{"compound": "Sc2FeIr5B2", "space_group": "P4/mbm", "method": "DFT (r2SCAN)", "energy above hull (E_hull) [meV atom⁻¹]": 0.0, "cohesive energy per atom [eV atom⁻¹]": 6.89, "total density of states (TDOS) at E_F [per eV per atom]": 0.24, "unrenormalised electronic heat capacity coefficient [mJ/(mol K²)]": 5.7, "mass density [g/cc]": 14.11, "formation energy per atom including spin-orbit coupling [eV atom⁻¹]": -0.795}
{"compound": "K5Pr4Si4O16F", "space_group": "I-4", "method": "DFT (r2SCAN)", "C_V,m at 50 K [J/(mol K)]": 99, "C_V,m at 100 K [J/(mol K)]": 276, "C_V,m at 200 K [J/(mol K)]": 465, "C_V,m at 298 K [J/(mol K)]": 564, "C_V,m at 600 K [J/(mol K)]": 684, "C_V,m at 1000 K [J/(mol K)]": 723}
{"compound": "Al3Y2Zn2", "space_group": "Cmcm, orthorhombic", "method": "DFT (r2SCAN)", "energy above hull (E_hull) [meV atom⁻¹]": 51, "cohesive energy per atom [eV atom⁻¹]": 3.60, "total density of states (TDOS) at E_F [per eV per atom]": 0.32, "unrenormalised electronic heat capacity coefficient [mJ/(mol K²)]": 5.32, "mass density [g/cc]": 4.56}
{"compound": "PdScYZn", "space_group": "P4mm, tetragonal", "method": "DFT (r2SCAN)", "energy above hull (E_hull) [meV atom⁻¹]": 20, "cohesive energy per atom [eV atom⁻¹]": 4.07, "total density of states (TDOS) at E_F [per eV per atom]": 0.59, "unrenormalised electronic heat capacity coefficient [mJ/(mol K²)]": 5.60, "mass density [g/cc]": 6.33}
{"compound": "GeLi8O6", "space_group": "P6_3cm, hexagonal", "method": "DFT (r2SCAN)", "vibrational entropy S_vib at T = 50 K [J/(mol K)]": 4, "vibrational entropy S_vib at T = 100 K [J/(mol K)]": 28, "vibrational entropy S_vib at T = 200 K [J/(mol K)]": 116, "vibrational entropy S_vib at T = 298 K [J/(mol K)]": 206, "vibrational entropy S_vib at T = 600 K [J/(mol K)]": 420, "vibrational entropy S_vib at T = 1000 K [J/(mol K)]": 600}
{"compound": "C54 TiSi2", "space_group": "Fddd", "method": "PBEsol+DMFT", "electronic specific heat coefficient C_el/T [mJ/(mol K²)]": 2.889, "experiment": "Sommerfeld coefficient 3.36 mJ/(mol K²) (from 1.6 to 22 K, from the heat capacity, on a single crystal)"}
{"compound": "AcLi2Pd3", "space_group": "P6/mmm, hexagonal", "method": "r2SCAN, harmonic, at constant volume", "harmonic heat capacity C_V at 298 K (r2SCAN) [J/(mol K)]": 135.0}
{"compound": "In5Se6", "space_group": "C2/m, monoclinic", "method": "r2SCAN+rVV10", "energy above hull (E_hull) [meV atom⁻¹]": 32, "cohesive energy per atom [eV atom⁻¹]": 3.31, "total density of states (TDOS) at E_F [per eV per atom]": 0.21, "unrenormalised electronic heat capacity coefficient [mJ/(mol K²)]": 5.4, "mass density [g/cc]": 6.29}